Calculated properties

Calculations on NbWMo4 (C2/m) with r²SCAN yield an absorption of a small sphere in water (400 to 700 nm) of 9.6 μm²/μm³ and an absorption of a small sphere in water (700 to 1350 nm) of 4.2 μm²/μm³.
With r2SCAN shifted to the HSE06 gap, we obtain for K3Ba2PaO6 (C2/m) an onset of direct absorption at 1 per μm of 5.05 eV, a computed onset above band gap of 0.17 eV, an onset of direct absorption at 10 per μm of 5.76 eV, a direct absorption at 589 nm of 0.00 per μm and an efficiency of an ideal solar cell 0.5 μm thick by direct absorption of 0.0 %.
Calculations on IrSbP (P21/c) (+3% biaxial strain in the (001) plane, other dimensions held) with DD-RSH-CAM+SOC yield a computed band gap of 0.9 eV.
Calculations on Sr2SnBiAs (P21/m) with r2SCAN+rVV10 yield a hole mass (along b) of 0.70 m_e, a hole mass (at 2° from the normal to the ab plane) of 1.5 m_e and a hole mass (at 2° from a) of 1.7 m_e.
With HSE06, we obtain for Pr4NS3Cl3 (P63mc) an electronic permittivity of 5.06, a refractive index of 2.25, a birefringence of 0.091, a reflectance below the gap of 0.148 and an electronic polarisability of 36.5 Å³ per formula unit.
Calculations on Ti8Al4CO3(10-11) surface (P-3m1) (Al termination above Ti, Ti, Al, O and Ti) with r²SCAN yield a work function of 3.7 eV.
With r2SCAN+rVV10, we obtain for Fd-3m Mg2GeO4(110) on Amm2 KNbO3(010) a work of separation of 2.98 J/m², a shortest distance across of 1.79 Å and an interface dipole of 0.993 eV.
Calculations on the Li–S complex (Li_i–S_O) in β-Ga2O3 (C2/m) with r²SCAN yield a metastable transition level above valence band (+4/+3) of -0.44 eV, a metastable transition level above valence band (+3/+2) of 0.68 eV and a metastable transition level above valence band (+2/+1) of 0.10 eV.
With r2SCAN+U, we obtain for a random alloy of BaMo0.75Nb0.25O3 (P4/mmm) a mean sizes of spin moments in atomic spheres (Mo) of 1.20 μB.
With r2SCAN+rVV10, we obtain for amorphous Al52Lu21Hf18Si9 oxide (remark: a learned potential made the glass) a harmonic heat capacity (500 K) of 0.506 J/(g K) and a harmonic heat capacity (600 K) of 0.528 J/(g K).
With r²SCAN, we obtain for LiY5S8 (I-4) a r2SCAN gap without the coupling of 2.40 eV.
Calculations on LaYMg2Au4 (R-3m) with r²SCAN yield a states at the Fermi level per eV per atom of its element (La 5d) of 1.21, a states at the Fermi level per eV per atom of its element (La 4f) of 0.12, a states at the Fermi level per eV per atom of its element (Y 4d) of 1.09 and a states at the Fermi level per eV per atom of its element (Au 5d) of 0.063.
With HSE06, we obtain for Sb2O3 (R-3c) a computed smallest direct gap of 3.340 eV and a median energy of the optical transitions of 6.920 eV. Experiment gives Sb2O3 (Pccn) a band gap of 3.32 eV (powder, UV-Vis diffuse reflectance).
With r2SCAN+rVV10 with HSE06 band edges, we obtain for Cd vacancy in HgCd3Se4 (P-43m) (in the growth that favours it most) (remark: further charges may be stable) a formation energy with Fermi level in mid gap of 1.77 eV.
With PBEsol, we obtain for SmS2 (P21/c) a density of states within about 0.4 eV of the Fermi level of 2.360 states/eV per atom, a spin polarisation near the Fermi level of 94.69 % and a largest spin moment on one atom of 5.266 μB.
With r²SCAN, we obtain for KPt6AgB2 (P6/mmm) a plasma frequency of 5.73 eV, a rms Fermi velocity of 7.62 ×10⁵ m/s, a resistivity times mean free path of 11.9 ×10⁻¹⁶ Ω m², a lowest plasma frequency of 5.05 eV, a highest plasma frequency of 6.89 eV and a resistivity times mean free path along best axis of 9.09 ×10⁻¹⁶ Ω m².
Calculations on BaSrNb4O12 (P2/m) (+2.4% biaxial strain in the (100) plane, other dimensions held) with PBEsol yield a computed band gap of 2.4 eV. As measured, unstrained Sr0.5Ba0.5Nb2O6 (tetragonal tungsten bronze, P4bm) has a band gap of 3.26 eV (ceramic, spectroscopic ellipsometry).
With HSE06+BSE, we obtain for Na2TlBr3 (Immm) a refractive index at 589 nm with excitons of 2.283.
Calculations on a ZnSiAs2 (110)/MgGeP2 (110) junction with r2SCAN+rVV10 (remark: not checked against measurements) yield a valence offset (film less substrate) of 0.65 eV and a conduction offset (film less substrate) of 0.29 eV.
Calculations on Pm-3m KMgF3(100) on Pm-3m SrTiO3(100) with r2SCAN+rVV10 with HSE06 band edges yield a valence offset (film less substrate) of -3.92 eV and a conduction offset (film less substrate) of 2.55 eV.
Calculations on Rb2NaAlP2 (Ibam) with HSE06 yield a computed least direct gap of 2.59 eV and a computed band gap with spin-orbit coupling of 2.31 eV.
With r²SCAN, we obtain for SrPb3Hf3TeO13 (R3m) (no spin) a bulk modulus of 117 GPa.
Calculations on a-In20.6Sn9.6Si6.6O63.2 with r2SCAN+rVV10 (remark: a learned potential made the glass; this method failed its lab check; its conductivities tend to be low) yield a Allen-Feldman thermal conductivity at 300 K of 0.700 W/(m K) and a thermal diffusivity at 300 K of 0.296 mm²/s.
With r2SCAN+U shifted to the HSE06 gap, we obtain for phosphosiderite (FePO4·2H2O) a refractive index at long wavelengths of 1.68, an electronic permittivity of 2.82, a refractive index at 589 nm of 1.72, a birefringence at long wavelengths of 0.036, a birefringence at 589 nm of 0.040 and a Abbe number of 24. Experiment gives it a refractive index of 1.725 (phosphosiderite, at 589 nm, single listed value) and a size of the birefringence of 0.046 (phosphosiderite, at 589 nm).